Computed values

YRu2P2 (I4/mmm) | HSE06 hybrid DFT (remark: doubtful: it includes the strain energy of another functional's geometry) | ΔE_f: -1.26 eV/atom
Li2IrTeSe5 (P2_12_12_1) | r2SCAN meta-GGA | ΔE_f: -0.58 eV/atom
Cs2LaYSe4 (P2/m) | r2SCAN+rVV10 | ΔE_f: -2.06 eV/atom
Zn0.938Cu0.062O (P6_3mc), statistically disordered mixed crystal | r2SCAN meta-GGA | ΔE_f: -1.56 eV/atom
YNbNi2Sn2 (R3m) | LAK (remark: doubtful: it includes the strain energy of another functional's geometry) | ΔE_f: -0.43 eV/atom
Au8GeSb2 (C2/m) | r2SCAN meta-GGA | ΔE_f: 0.07 eV/atom
Li4Ta3NbO12 (R3) | r2SCAN+rVV10 | ΔE_f: -2.94 eV/atom
thenardite (Na2SO4) (Fddd) | DFT (PBEsol) | ΔE_f: -1.88 eV/atom [expt.: formation enthalpy = -1385 kJ/mol, or -2.051 eV/atom (298 K)]
C5H7N3O2S (P2_1/c) | r2SCAN+rVV10 | ΔE_f: -0.09 eV/atom
ScTi2Co9 (R-3m) | r2SCAN meta-GGA | ΔE_f: -0.17 eV/atom
Bi3S4Cl (C2/m) | r2SCAN+rVV10 | ΔE_f: -0.58 eV/atom
Ti6O (P-31m) | HSE06 hybrid DFT (remark: doubtful: it includes the strain energy of another functional's geometry) | ΔE_f: -0.86 eV/atom
ferric arsenate (FeAsO4) (P6_422) | r2SCAN+U | ΔE_f: -1.47 eV/atom [expt.: FeAsO4 (P21/c): formation enthalpy = -899 kJ/mol (298.15 K, calorimetry)]
AgCl4 (C2/m) | rev-vdW-DF2 | ΔE_f: -0.30 eV/atom
Cu3O2(O2) (P-1) | r2SCAN+U+rVV10 | ΔE_f: -0.51 eV/atom
RbPt3In5Ga (P3m1) | r2SCAN+rVV10 | ΔE_f: -0.49 eV/atom